Computed values

Compound & Symmetry & Case & Method & Remark & Electrical resistivity at 300 K [uOhm cm] & experiment \\
\hline
B2 ZrRu & Pm-3m & at 6 GPa & GGA-PBEsol & - & 5.8 & - \\
MoGe & No. 187 & - & GGA-PBEsol & - & 14.2 & - \\
SrGa4 & I4/mmm & - & GGA-PBEsol & - & 18.3 & - \\
AgGa & No. 187 & - & r²SCAN & - & 12.3 & - \\
titanium & No. 225 & - & GGA-PBEsol & doubtful & 36.1 & Ti (phase not stated): resistivity 42 μΩ cm (273 K, bulk metal) \\
Pd5AgP & No. 123 & - & GGA-PBEsol & - & 9.4 & - \\
fcc lithium metal & - & - & GGA-PBEsol & - & 9.8 & Li (Im-3m): resistivity 8.5 μΩ cm (273 K, ideal part, residual resistivity excluded) \\
MgPt5Si & No. 123 & - & r²SCAN & - & 13.7 & - \\
rock-salt YS & Fm-3m & +1% uniaxial strain along [110] & GGA-PBEsol & - & 19.9 & - \\
TaW2 & P-3m1 & - & GGA-PBEsol & - & 3.9 & - \\
shandite-type Ni3Sn2S2 & R-3m & at 7.5 GPa & GGA-PBEsol & - & 30.4 & Ni3Sn2S2 (R-3m) at ambient pressure: resistivity 40 μΩ cm (polycrystal, 98% dense, 300 K, Linseis LSR3-800) \\
fcc Ir & Fm-3m & - & r²SCAN & - & 4.7 & resistivity 5.3 μΩ cm (fcc, 273 K) \\